{"compound": "B1 In1 N2", "space_group": "No. 115", "method": "B3LYP", "calculated electronic band gap [eV]": 2.46}
{"compound": "Be2 Na2 O3", "space_group": "No. 199", "method": "DFT-r2SCAN", "cell volume per atom [Å^3/atom]": 12.1}
{"compound": "γ-TiAl", "system": "external pressure of 2 GPa", "method": "DFT-PBEsol", "cell volume per atom [Å^3/atom]": 15.5}
{"compound": "TiHfCP", "space_group": "P4/mmm", "method": "DFT-PBEsol", "cell volume per atom [Å^3/atom]": 14.0}
{"compound": "K2LuTe2Cl", "space_group": "P63/mmc", "method": "r²SCAN+rVV10", "volumetric mass density [g/cc]": 4.60, "energy relative to competing phases [meV per atom]": 12, "energy of cohesion [eV per atom]": 3.93}
{"compound": "Cs1 Mn1 O4 V1", "space_group": "No. 216", "method": "DFT-r2SCAN", "volumetric mass density [g/cc]": 3.33, "energy relative to competing phases [meV per atom]": 25, "energy of cohesion [eV per atom]": 5.25}
{"compound": "ferroelectric LiNbO3", "method": "DFT (LDA)", "low-frequency dielectric constant": 39.2, "experiment": "static permittivity 28 (single crystal, 298 K, component along modulating field)"}
{"compound": "Cs1 In1 O6 Zr2", "space_group": "No. 162", "method": "DFT-HSE06", "calculated smallest direct gap [eV]": 5.57}
{"compound": "In1 N1", "method": "DFT-PBEsol", "Hill shear modulus [GPa]": 54.16, "VRH-averaged elastic modulus E [GPa]": 143.4, "C11 [GPa]": 215.6, "C12 [GPa]": 107.7, "C13 [GPa]": 88.97, "C33 [GPa]": 223.0, "experiment": "C12 104 GPa (298 K); In1 N1 (P63mc): C11 225 GPa (film, grazing-incidence inelastic x-ray scattering), C13 108 GPa (film, grazing-incidence inelastic x-ray scattering), C33 265 GPa (film, grazing-incidence inelastic x-ray scattering)"}
{"compound": "Na3 Ta1 Te4", "space_group": "No. 215", "method": "G₀W₀@r²SCAN, before the exciton", "calculated G0W0 band gap without excitonic effects [eV]": 3.83}
{"compound": "ordered Cs0.25Rb0.75Br", "space_group": "No. 221", "method": "r²SCAN0", "remark": "doubtful: it includes the strain energy of another functional's geometry", "ΔH_mix relative to RbBr (Fm-3m) and CsBr (Fm-3m) [meV per atom]": 10.72}
{"compound": "Ga1 In2 Se3", "space_group": "No. 8", "system": "nanosheet, 1-layer", "method": "PBE+D3(BJ)", "energy of cleavage [J/m^2]": 0.30}
{"compound": "As2 Na2 Ra1", "space_group": "No. 139", "method": "HSE06 with spin-orbit coupling", "calculated electronic band gap [eV]": 0.26}
{"compound": "Pd5AgP", "space_group": "P4/mmm", "method": "DFT-r2SCAN", "solar absorptance αs (flat surface) [%]": 38, "localized surface plasmon resonance quality factor −ε1/ε2 at 633 nm": 0.26, "R(633 nm) [%]": 57, "visible light transmittance of a film 10 nm thick [%]": 27, "absolute reflectance anisotropy between polarizations at 633 nm [points]": 10, "ratio of the second-largest to the largest principal plasma energy": 1}
{"compound": "HoScB4", "space_group": "P6/mmm", "method": "phonons alone in r²SCAN, at 300 K", "electronic mean free path ℓ at room temperature calculated with r²SCAN [nm]": 10.6}
{"compound": "H2 Hf3 S2", "space_group": "No. 166", "method": "DFT-PBEsol", "volumetric mass density [g/cc]": 10.92, "DOS at EF [per eV per atom]": 0.34}
{"compound": "Li7 Rh1", "space_group": "No. 225", "method": "DFT-r2SCAN", "volumetric mass density [g/cc]": 2.01, "energy relative to competing phases [meV per atom]": 54, "energy of cohesion [eV per atom]": 2.05, "DOS at EF [per eV per atom]": 0.37}
{"compound": "F5 Lu1 Mg1", "space_group": "No. 15", "method": "DFT-r2SCAN", "volumetric mass density [g/cc]": 5.13, "energy relative to competing phases [meV per atom]": 45, "energy of cohesion [eV per atom]": 5.60}
{"compound": "low-temperature 4H-SrMnO3", "system": "(001) in-plane biaxial strain of -1.5%", "method": "DFT-PBEsol", "remark": "not the ground state", "largest local spin magnetic moment μ_spin [μ_B]": 2.641, "E_strained − E_unstrained [meV per atom]": 4.967, "half-trace of the in-plane stress tensor (compression negative) [GPa]": -4.372, "experiment": "SrMnO3 (C2221): ordered moment 2.27 μB (for Mn, at a low temperature, by neutron diffraction, on a powder)"}
{"compound": "K8Li6Be6GeF30", "space_group": "P3", "method": "DFT-HSE06", "calculated smallest direct gap [eV]": 8.35}
{"compound": "cubic diamond (C)", "system": "external pressure of 6 GPa", "method": "SCC-DFTB (tight binding)", "cell volume per atom [Å^3/atom]": 5.6, "experiment": "C (Fd-3m) at ambient pressure: volume 5.67 Å³/atom (diffraction)"}
{"compound": "Bi1 Ca1 Pt1", "space_group": "No. 216", "method": "linear response in PBEsol", "EPC constant λ": 0.46}
{"compound": "K1 O2 Pt1", "space_group": "No. 10", "method": "r²SCAN+rVV10", "volumetric mass density [g/cc]": 7.84, "energy relative to competing phases [meV per atom]": -5, "energy of cohesion [eV per atom]": 4.27}
{"compound": "Mg2 N3 V1", "space_group": "No. 9", "method": "DFT-r2SCAN", "cell volume per atom [Å^3/atom]": 11.3}
{"compound": "As1 F6 Li1(01-12) slab", "space_group": "No. 148", "method": "r²SCAN+rVV10", "surface ionization energy [eV]": 10.67}
{"compound": "InGaSe2", "space_group": "P63mc", "system": "sheet, 1 layer", "method": "DFT (LDA)", "energy of cleavage [J/m^2]": 0.22}
{"compound": "Cd1 Te1", "system": "(110) in-plane biaxial strain of -0.5%", "method": "PET-OMAD-S (machine-learned potential)", "E_strained − E_unstrained [meV per atom]": 0.330, "half-trace of the in-plane stress tensor (compression negative) [GPa]": -0.315}
{"compound": "AlB2-type TiB2", "system": "external pressure of 4.5 GPa", "method": "DFT-PBEsol", "lattice parameter along the a axis [angstrom]": 3.003, "lattice parameter c [angstrom]": 3.163, "volumetric mass density [g/cc]": 4.671, "mean NN distance [angstrom]": 1.938, "shortest bond length from Ti to its first coordination sphere [angstrom]": 2.347, "first-shell Ti bond distance (max.) [angstrom]": 2.347, "experiment": "TiB2 (AlB2 type, P6/mmm) at ambient pressure: a = 3.03, c = 3.21 Å; TiB2 (hexagonal, hP3, P6/mmm) at ambient pressure: density 4.5 g/cm³"}
{"compound": "cristobalite-type BAsO4", "system": "external pressure of 5 GPa", "method": "mBJ", "electron effective mass [m_e]": 0.88}
{"compound": "Cl1 N1 Zn2", "space_group": "No. 156", "system": "nanosheet, number of layers: 4", "method": "PBE+D3(BJ)", "energy of cleavage [J/m^2]": 0.40}
{"compound": "Bi1 H1 Zr1", "space_group": "No. 187", "method": "r²SCAN+rVV10", "volumetric mass density [g/cc]": 9.71, "energy of cohesion [eV per atom]": 4.17}
{"compound": "ordered PdGe0.5Si0.5", "space_group": "No. 123", "method": "DFT-r2SCAN", "formation energy per atom [eV per atom]": -0.22}